Simulation summary

ordered Ba0.5Ca0.5Se in R3m by r2SCAN+rVV10 → DOS effective mass m_d* of the conduction band 1.4 m_e, effective conduction band density of states (300 K) 4.2e+19 cm^-3, splitting between the lowest and second-lowest conduction bands 1.92 eV, hole effective mass 0.51 m_e, m*_DOS,h 0.64 m_e, valence band effective density of states N_v at 300 K 1.3e+19 cm^-3
NaTl2RuF6 in Fm-3m by r²SCAN → energy above the ground-state hull 0.0 meV/atom, cohesive energy of the solid 3.87 eV/atom, ρ 6.96 g/cm3, SOC-corrected formation energy -2.148 eV/atom
Rb2Gd4Cu4S9(001) in C2/m, RbCuS-terminated, with S beneath, from the bulk band edges by HSE06 → surface ionization potential 4.5 eV
cesium auride in Cmcm by r²SCAN → V_zz at the Cs nucleus -4.10 ×10²¹ V/m², cesium electric field gradient (EFG) asymmetry parameter 0.38, Cs NQCC (absolute value) 0.340 MHz, max. NQR freq. (Cs) 0.072 MHz
NaLi2AcBi2 in P-3m1 by r2SCAN+rVV10 → DOS effective mass m_d* of the conduction band 1.3 m_e, effective conduction band density of states (300 K) 3.9e+19 cm^-3, splitting between the lowest and second-lowest conduction bands 1.21 eV, hole effective mass 0.30 m_e, m*_DOS,h 0.52 m_e, valence band effective density of states N_v at 300 K 9.5e+18 cm^-3
KTi3Sb5 in P6/mmm, elements: metals by r2SCAN+rVV10 → lowest antisite pair formation energy 1.66 eV
Cd3Zn3SeTe5 in P3m1, +3% [0001] uniaxial strain by PBEsol (remark: without LO-TO splitting) → highest-frequency Γ mode without LO–TO splitting 208 cm-1
Ac2MgVO6 in R-3 by r2SCAN+U → electron effective mass 8.10 m_e
Ag5Al2 in C2/m by r²SCAN → Ag 4d orbital occupancy per atom 9.8, mean energy of the filled silver 4d states measured from the Fermi level -5.37 eV, Al 3p orbital occupancy per atom 2.6, mean energy of the filled aluminum 3p states measured from the Fermi level -3.67 eV
SrAgBi in P63/mmc by r2SCAN + spin-orbit coupling (remark: The undoped crystal's own electrons and holes change the coefficient by 10 μV/K or more up to 10¹⁹ per cm³ at 300 K, up to 10²⁰ at 600 K and up to 10²⁰ at 900 K, and the second set's often at heavier doping and lower temperature too. Those values, of which some even have their sign reversed, hang on the overlap, and on giving electrons and holes the same relaxation time. r2SCAN can close a real gap) → undoped a-axis Seebeck coefficient at 300 K -52 μV/K, undoped a-axis Seebeck coefficient at 600 K -76 μV/K, undoped a-axis Seebeck coefficient at 900 K -86 μV/K, thermoelectric power of the undoped crystal parallel to the c axis at 300 K -36 μV/K, thermoelectric power of the undoped crystal parallel to the c axis at 600 K -34 μV/K
InAlAsP in P2221 by r²SCAN → lowest zone-centre optic mode frequency (negative when imaginary) 63.16 cm-1
ZnInGaO4 in R3m, holes by HSE06 + spin-orbit coupling → maximum power factor divided by relaxation time at 300 K 12 ×10¹⁰ W/(m K² s), maximum power factor divided by relaxation time at 600 K 27 ×10¹⁰ W/(m K² s), maximum power factor divided by relaxation time at 900 K 39 ×10¹⁰ W/(m K² s)
InAl4Sb2P3 in Cm by SevenNet-l3i5 (machine-learned potential) → shear modulus (VRH average) 30.09 GPa, Hill-averaged Young's modulus 77.51 GPa, maximum zone-centre vibrational frequency of the computational cell 387.5 cm-1, E_mix (ref. InAl4Sb5 and InAl4P5, both Cm) 42.71 meV/atom, ν_H 0.288, Vickers hardness (empirical model) 4.543 GPa
Ba2Ni3Ga in Pmm2 by HSE06 → average volume per atom 23 Å3/atom
CaAg4F6 in P1 by r²SCAN → K/G 7.60, longitudinal wave velocity 3.63 km s⁻¹, sound velocity v_T (shear mode) 1.21 km s⁻¹, Debye sound velocity v_D 1.38 km s⁻¹, θ_D 169 K, glass limit of κ_lat 0.57 W m-1 K-1
MnTiSe2 in P-6m2 by r²SCAN → G 31 GPa, elastic modulus (E) 82 GPa
Ti6CuSe2 in P-62m by r²SCAN → first-neighbor distance r(Ti–Cu) 2.44 Å, first-neighbor distance r(Ti–Se) 2.62 Å
NaSrP in P4/nmm, type: half-Heusler by a second structure type → ΔV/V_initial (initial phase → half-Heusler) 13.1 %, DFT bandgap difference (half-Heusler minus original structure) 0.46 eV
C15 NbCr2, (001) in-plane biaxial strain of +1% by r²SCAN (remark: without LO-TO splitting) → highest-frequency Γ mode without LO–TO splitting 404 cm-1
MnAu4Al in C2/m by r²SCAN → calculated E_g 0.0 eV
Rb3MnH5 in I4/mcm by r2SCAN shifted to the HSE06 gap → E_onset (direct absorption, α = 1/μm) 4.02 eV, calculated energy difference ΔE (absorption onset minus band gap) 0.18 eV, E_onset (direct absorption, α = 10/μm) 4.22 eV, direct absorption coefficient at 589 nm 0.00 per μm, ideal solar conversion efficiency of a 0.5 micron thick PV cell without phonon-assisted absorption 0.1 %
Ni6SiSb in P4/mmm by vdW-DF-C09 (remark: doubtful: it includes the strain energy of another functional's geometry) → E_f -0.3 eV/atom
ZnSb2 in P21/c by HSE06 → average volume per atom 31 Å3/atom
VWCo6 in P-6m2 by r²SCAN → average volume per atom 11 Å3/atom
RbCuAl(PO4)2 in P21/c by r2SCAN+U → average Bader volume per Rb atom 25.4 Å3, average Bader volume per Cu atom 9.4 Å3, average Bader volume per Al atom 3.4 Å3, average Bader volume per P atom 2.7 Å3, average Bader volume per O atom 15.1 Å3
Mn2Fe2PtNi3 in I4mm by PBEsol+DMFT → highest long-lived on-site d-electron moment in the paramagnetic (PM) phase 2.896 μ_B, largest instantaneous d-shell magnetic moment 3.233 μ_B
pseudocubic Si3P4 in P-43m, B on Si's site, in the growth that favours it most by r2SCAN with HSE06 band edges (remark: further charges may be stable) → E_f(q = -1, E_F = E_VBM) 2.31 eV
BiAl2S4 in P4/nnc by r²SCAN → average volume per atom 25 Å3/atom
rock-salt rubidium bromide by r2SCAN+D3 → isotropic shear modulus 7.37 GPa, polycrystalline elastic modulus E 19.0 GPa, ν_iso 0.291, elastic stiffness c11 38.7 GPa, elastic stiffness c12 3.5 GPa, elastic stiffness c13 3.5 GPa [measured: shear modulus 6.46 GPa, Young's modulus 17 GPa (polycrystal, 298 K), Poisson's ratio 0.298 (rock salt, single crystal, 295 K, Hill average of single-crystal constants, ultrasonic pulse), C11 31.5 GPa, C12 4.74 GPa (4.2 K)]
RbCuTe in P-6m2 by TASK → reciprocal of the direction-averaged inverse hole effective mass 0.293 m_e
Cu2InSn2 in C2/c by r²SCAN → Sn 5s orbital occupancy per atom 1.6, mean energy of the filled tin 5s states measured from the Fermi level -7.03 eV, Sn 5p orbital occupancy per atom 2.6, mean energy of the filled tin 5p states measured from the Fermi level -2.97 eV
In3Te4 in R-3m by r2SCAN+rVV10 → average volume per atom 31 Å3/atom